Within r2SCAN+U, PuH₂CP₂O₆ (C2/m) is found to have a C 2p electron count per atom (filled states) of 3.6, a band center ε_2p − E_VBM of occupied C states of -4.06 eV, a P 3p electron count per atom (filled states) of 1.2, a band center ε_3p − E_VBM of occupied P states of -5.03 eV, an O 2p electron count per atom (filled states) of 4.9 and a band center ε_2p − E_VBM of occupied O states of -2.69 eV.
Pm-3m RuAl(110) on F-43m ZnS(110) was studied in r2SCAN+rVV10 with HSE06 band edges (remark: this method failed a lab check: a barrier's change between two metals on one substrate), where its n-SBH equals 1.04 eV and its p-SBH equals 2.36 eV.
Within r2SCAN, half-Heusler TmNiBi (T/K = 600) is found to have a third-order force as a percentage of the second-order force for classical thermal displacements of 21, a 100 × τ_4ph⁻¹/τ_total⁻¹ for heat-carrying modes of 12 and a coherence contribution to lattice thermal conductivity in percent of 2.
Within r2SCAN, the lanthanum yttrium vanadium oxide LaY₃V₄O₁₆ (C222) is found to have a bandgap pressure coefficient αP of 7.3 meV/GPa, a theoretical band-gap deformation potential dE_g/d ln V of -0.95 eV and a K of 130 GPa.
the Fe-Co-Ni compound Fe₄CoNi (C2/m) was studied in r2SCAN, where its average volume per atom equals 11.6 Å³ per atom.
In the lab, Na3PS4 (P-421c) shows a band gap of 4.05 eV (powder, UV-vis diffuse reflectance). β-Na₃PS₄ was studied in HSE06, where its theoretical band-gap energy equals 3.39 eV.
monoclinic HfS₃(001)/rhombohedral Ga₂O₃(011̄2) was studied in r2SCAN+rVV10, where its ideal work of separation equals 0.419 J/m2, its shortest interfacial contact distance equals 2.79 angstrom and its interface dipole Δ equals -0.833 eV.
Within r2SCAN, BaNi3Si2 (C2/m) is found to have an electronic density of states at the Fermi level N(EF) of 0.62 per eV per atom.